Computed values

When GaO in Cmc21 is calculated with r2SCAN+rVV10 with independent particles and HSE06's gap, where absorption reaches 1 per μm, the optical absorption edge taken at α = 1 μm⁻¹ is 2.98 eV.
When SnSiO4 in Cmmm, no. 65 (at 2 GPa) is calculated with GW (G₀W₀@PBE), the calculated minimum direct band gap is 3.871 eV.
When CuZnSb in F-43m, no. 216 is calculated with HSE06 hybrid DFT, the net magnetic moment μ is 0.00 μB/atom.
We ran DFT (PBE) on CsGaTe2 in C2, no. 5 and found that its formation energy per atom is -0.71 eV atom⁻¹.
In experiments on RhY (Pm-3m), the formation enthalpy is -152.2 kJ/mol (powder, direct synthesis calorimetry at 1473 K). When B2 RhY in Pm-3m, no. 221 is calculated with DFT (PBE), the formation energy per atom is -0.86 eV atom⁻¹.
When Cs5C8 in R-3m, no. 166 is calculated with r2SCAN+rVV10, the mass per unit volume is 2.40 g/cc, the decomposition energy (negative if stable) is 23 meV/atom, the cohesive energy E_c is 5.08 eV atom⁻¹ and the density of states at the Fermi level is 0.53 per eV per atom.
When CuC4N3 in P2_1, no. 4 is calculated with r2SCAN+D4, the net magnetic moment μ is 0.00 μB/atom.
We ran r2SCAN+rVV10 on Mn2SnSeS3 in Amm2, no. 38 and found that its formation energy per atom is -0.82 eV atom⁻¹.
We ran DFT (PBEsol) on Cs2LiBiBr6 in Fm-3m, no. 225 and found that its total (electronic + ionic) dielectric constant is 16.4.
When MnCoGa2 in I4/mmm, no. 139 is calculated with r2SCAN meta-GGA, the mass per unit volume is 8.00 g/cc, the cohesive energy E_c is 3.54 eV atom⁻¹ and the density of states at the Fermi level is 0.26 per eV per atom.
We ran HSE06 hybrid DFT on Cr2F5 in C2/c and found that its calculated bandgap energy is 2.42 eV.
When rhombohedral aluminum carbide in R-3m, no. 166 (at 16 GPa) is calculated with DFT (PBEsol), the (V − V_0)/V_0 is -7.920 %.